First-principles data

GaLiMg(101) (P4/nmm)
functional: r2SCAN
E_surf: 0.60 J/m^2

SnGe3Si6 (I-4m2), -2% uniaxial strain along [110]
functional: PBEsol
E_strained − E_unstrained: 2.765 meV per atom
uniaxial stress (+ tensile, − compressive): -1.973 GPa

La2CuAgGe2 (P-6m2)
functional: MACE-MPA-0 (machine-learned potential)
B0: 63 GPa

La2O2Se (P63/mmc)
functional: r2SCAN
Bader partial charge averaged over La sites: 2.03 e
Bader partial charge averaged over O sites: -1.37 e
Bader partial charge averaged over Se sites: -1.31 e

Au2BaMgSi2 (P-3m1)
functional: PBEsol
remark: doubtful
Drude plasma energy ħω_p along the c axis: 3.806 eV
c-axis resistivity–mean free path product: 18.94 10⁻¹⁶ Ω m²

As3Ga2In2Sb (Amm2), constrained to the In2Ga2P3Sb lattice
functional: PET-MAD-S 1.6 (machine-learned potential)
softest optical mode frequency at q = 0 (negative if unstable): 31.30 cm⁻¹

Be2N3P (Cmc21), valence-band holes
functional: r2SCAN with spin–orbit coupling
S at carrier concentration 1e+18 cm⁻³ and T = 900 K: 755 uV/K
S at carrier concentration 1e+19 cm⁻³ and T = 900 K: 557 uV/K
S at carrier concentration 1e+20 cm⁻³ and T = 900 K: 362 uV/K
S at carrier concentration 1e+21 cm⁻³ and T = 900 K: 196 uV/K

CuFe2Ni3 (P4/mmm), +0.75% (110) biaxial strain
functional: PBEsol
calculated bandgap energy: 0.00 eV

Al9O8 (C2/m)
functional: the learned potential PET-MAD, at its own relaxed structure and not DFT's
MLIP-relaxed volume: 14.03 A^3/atom
ML-potential energy of formation for structures optimised with the same potential: -2.417 eV/atom
ΔE_MLIP vs. competing phases (all phases MLIP-relaxed): 175 meV per atom

KTlSc2S4 (P-6m2)
functional: r2SCAN
occupation n_3p per S atom: 4.9
band center ε_3p − E_VBM of occupied S states: -2.26 eV

BiBr4Te2 (P-1)
functional: r2SCAN+rVV10
B0: 17 GPa

ordered CdSe0.8Te0.2 (R3m), +0.5% (11-20) biaxial strain
functional: HSE06
calculated bandgap energy: 0.84 eV
experiment: CdSe0.8Te0.2 (alloy, P63mc): band gap 1.56 eV (film, optical absorption)